Task: estimate the HSE result for MnMg2LuH8 (#164).
Answer: calculated energy band gap 2.47 eV

Task: estimate the r²SCAN result for AlCo4Y (#65).
Answer: maximum atomic magnetic moment μ_max 1.85 μB, magnetization 0.00 T, absolute spin polarisation at the Fermi level 0.00 % and magnetic energy difference ΔE = E_other − EFM (lowest-energy other order) -26 meV per magnetic atom
Measurements on AlCo4Y (alloy, P6/mmm) find an ordered moment of 1 μB (for Co, 2 K, powder neutron diffraction). Measurements on AlCo4Y (alloy, P6/mmm) find a saturation moment per atom of 0.7 μB (4 K, magnetisation to 9 T).

Task: estimate the r2SCAN+rVV10 with HSE06 band edges result for orthorhombic platinum tetrafluoride (110) covered by β′-TaRu(110) (remark: this method failed a lab check: a barrier's change between two metals on one substrate).
Answer: electron injection barrier 1.97 eV and hole injection barrier 1.33 eV

Task: estimate the LAK result for TaVPd2Si4 (P4/mmm).
Answer: E_form -0.14 eV per atom

Task: estimate the r2SCAN+rVV10 result for Fr2SiTe4 (#12).
Answer: Si–Te nearest-neighbor distance 2.45 Å and Fr–Te nearest-neighbor distance 3.89 Å

Task: estimate the r²SCAN result for GaZn8Au2 (#12).
Answer: Ga 4p electron count per atom (filled states) 3.3 and EF-referenced center of mass of the occupied Ga 4p partial DOS -3.82 eV

Task: estimate the PBEsol+DMFT result for Pt7Co2 (#162).
Answer: largest screened d-shell local moment in the paramagnetic phase 1.602 μB and largest instantaneous d-electron local moment 1.897 μB

Q: What does r²SCAN give for SnGa4Zn2 (#12)?
A: The 400–700 nm absorption cross section per volume of a sphere in water in the small-particle limit is 3.4 μm²/μm³ and the 700–1350 nm absorption cross section per volume of a sphere in water in the small-particle limit is 1.2 μm²/μm³.

Q: What does r²SCAN give for MoCaN2 (#194)?
A: The ratio of bulk to shear moduli (K/G) is 1.45, the speed of sound (longitudinal) is 8.62 km/s, the transverse elastic wave velocity vt is 5.17 km/s, the average acoustic velocity is 5.72 km/s, the Debye temperature θD is 761 K and the glass limit of κ_lat is 2.1 W m⁻¹ K⁻¹.

Q: What does r2SCAN+rVV10 give for C5FeS5 (#15)?
A: The minimum optical phonon frequency ω_min at the Γ point (imaginary modes negative) is 28.96 cm^-1.

Q: What does r2SCAN + SOC give for electrons in the conduction band of Pt2RbS3 (#166)?
A: The (PF/τ)_max (300 K) is 12 ×10¹⁰ W/(m K² s), the (PF/τ)_max (600 K) is 30 ×10¹⁰ W/(m K² s) and the (PF/τ)_max (900 K) is 42 ×10¹⁰ W/(m K² s).

Q: What does r²SCAN give for AuPdY2 (#38)?
A: The plasma energy is 4.01 eV, the rms band velocity at the Fermi level is 5.09 ×10⁵ m/s, the electrical resistivity times electron MFP is 16.8 ×10⁻¹⁶ Ω m², the smallest intraband plasma frequency is 3.24 eV, the Drude plasma energy (maximum over directions) is 4.43 eV and the electrical resistivity times electron mean free path (ρ·λ) for transport along the best axis is 14.2 ×10⁻¹⁶ Ω m².

Q: What does r²SCAN give for SnPdCa2 (#38)?
A: The electronic density of states N(EF) with SO coupling is 0.54 per eV per atom.

Q: What does r2SCAN with HSE06 band edges give for V(Ga) in spinel zinc gallate (#227) (growth conditions giving the lowest defect formation energy)?
A: The charge-state +2 formation energy (EF at the VB maximum) is 4.14 eV, the charge-state +1 formation energy (EF at the VB maximum) is 4.97 eV, the charge-state -2 formation energy (EF at the VB maximum) is 9.43 eV and the charge-state -3 formation energy (EF at the VB maximum) is 12.06 eV.

Task: estimate the HSE result for BaSe2S (#113).
Answer: lattice parameter a 7.177 Å, c lattice constant 4.352 Å, density 4.850 g/cm^3 and average nearest-neighbor distance ⟨dNN⟩ 2.501 Å

Task: estimate the r²SCAN result for Zn4Ru (#87).
Answer: imaginary dielectric function ε2 (interband only) at 3 eV 13 and imaginary dielectric function ε2 (interband only) at 5 eV 10

Task: estimate the r²SCAN result for Sr2In2PAs (P-6m2).
Answer: calculated energy band gap 0.00 eV

Q: What does HSE give for ZnCd2SeSTe (#8)?
A: The calculated energy band gap is 0.69 eV.

Q: What does r²SCAN give for Ga2Pt2Rh (#164)?
A: The plasma energy is 5.12 eV, the rms band velocity at the Fermi level is 8.85 ×10⁵ m/s, the electrical resistivity times electron MFP is 19.3 ×10⁻¹⁶ Ω m², the smallest intraband plasma frequency is 4.21 eV, the Drude plasma energy (maximum over directions) is 5.52 eV and the electrical resistivity times electron mean free path (ρ·λ) for transport along the best axis is 17.4 ×10⁻¹⁶ Ω m².

Q: What does r²SCAN give for neutral Sc(Ir) (site 3 of 3) in PtIr5Sc6 (#65) (36-atom supercell)?
A: The density of electronic states g(E) within roughly 0.4 eV on either side of the Fermi level is 0.446 states/eV per atom.

Q: What does PET-OMAD-S (machine-learned potential) give for Al6TaTi (#12)?
A: The modulus of rigidity (Hill average) is 86.36 GPa, the isotropic Young's modulus in the Voigt–Reuss–Hill (VRH) scheme is 206.0 GPa, the VRH Poisson's ratio is 0.193, the isotropic aggregate VP is 6.600 km/s, the aggregate shear-wave velocity VS is 4.072 km/s and the Debye temperature from elastic constants is 535.5 K.

Task: estimate the r2SCAN+rVV10 result for PdPt2Bi2 (R-3m).
Answer: density 14.43 g/cm^3, signed distance to the hull of all other phases (positive above) 21 meV atom⁻¹, cohesive energy (E_coh) 4.58 eV per atom and electronic DOS g(EF) 0.38 per eV per atom

Task: estimate the GGA-PBEsol result for BaSrGe (F-43m).
Answer: minimum optical phonon frequency ω_min at the Γ point (imaginary modes negative) 96.10 cm^-1

Q: What does HSE give for the Sc 2p3/2 core level of wolframite-type scandium tantalate?
A: The core-level-to-VBM binding energy difference is 398.00 eV.

Task: estimate the r²SCAN result for MoO3 (molybdic oxide) (#7) (remark: signs depend on the cell's orientation).
Answer: ionic contribution to the Pockels coefficient r33 -28.1 pm/V, ionic contribution to the Pockels coefficient r62 -25.2 pm/V, ionic contribution to the Pockels coefficient r11 -18.7 pm/V, ionic contribution to the Pockels coefficient r21 -13.6 pm/V, ionic contribution to the Pockels coefficient r31 7.12 pm/V and ionic contribution to the Pockels coefficient r23 5.91 pm/V

Q: What does r²SCAN give for GaIr5Ta4 (#47)?
A: The principal component of the electric field gradient at the gallium site is 5.86 ×10²¹ V/m², the asymmetry parameter of the electric field gradient at Ga is 0.58, the Ga NQCC (absolute value) is 24.2 MHz and the Ga NQR frequency ν_NQR (highest line) is 12.8 MHz.

Q: What does r²SCAN give for Li4Sr3SnGeN6 (Cm)?
A: The minimum optical phonon frequency ω_min at the Γ point (imaginary modes negative) is 48.08 cm^-1, the one-third of the trace of the high-frequency dielectric tensor is 5.207 and the static refractive index n(0) averaged over directions is 2.282.

Q: What does r²SCAN give for CuYP2 (#42)?
A: The real part ε1 of the complex permittivity for 633 nm light is 10 and the ε2 at 633 nm is 11.

Q: What does r2SCAN+rVV10 give for Pa2Br8F (#71)?
A: The principal component of the electric field gradient at the fluorine site is 6.22 ×10²¹ V/m² and the asymmetry parameter of the electric field gradient at F is 0.46.

Q: What does r²SCAN give for Ca3Ni4Si4 (Immm)?
A: The V/N is 17.1 Å^3/atom.

Q: What does r2SCAN+rVV10 give for C12H17AlK4O18 (P-1)?
A: The C 2p electron count per atom (filled states) is 2.3, the normalized first moment of the occupied C 2p projected density of states about the VBM is -5.27 eV, the O 2p electron count per atom (filled states) is 4.8 and the normalized first moment of the occupied O 2p projected density of states about the VBM is -3.26 eV.

Q: What does GGA-PBEsol give for La2OTeS (Ima2)?
A: The E_form is -2.43 eV per atom.